BaIrCuGa (space group R3m, No. 160) was studied in DFT (r2SCAN), where its bulk elastic modulus equals 72 GPa.
Within DFT (r2SCAN), LaTa4O12 (space group Im-3m, No. 229) is found to have a bulk elastic modulus of 215 GPa.
MnFeP2 (space group Pmn21) was studied in DFT (r2SCAN), where its bulk elastic modulus equals 98 GPa.
Within revPBE+D3, Sr(NO3)2 (space group Pa-3, No. 205) is found to have a bulk elastic modulus of 29 GPa. In experiments on it, the bulk modulus is 33.7 GPa (at 293 K).
SrFe(SeO4)2 (space group P-1, No. 2) was studied in r2SCAN+U, where its bulk elastic modulus equals 59 GPa.
Within PET-MAD-S 1.6 (machine-learned potential), HfTa3Pd2Sb6 (space group Fmm2, No. 42) is found to have a bulk elastic modulus of 123 GPa.
TaSe2 (space group Pmma) was studied in r2SCAN+D4, where its bulk elastic modulus equals 30 GPa. When TaSe2 (phase not stated) is measured, the bulk modulus is 44 GPa.
Sc7Ni2S2 (space group Imm2) was studied in DFT (r2SCAN), where its bulk elastic modulus equals 88 GPa.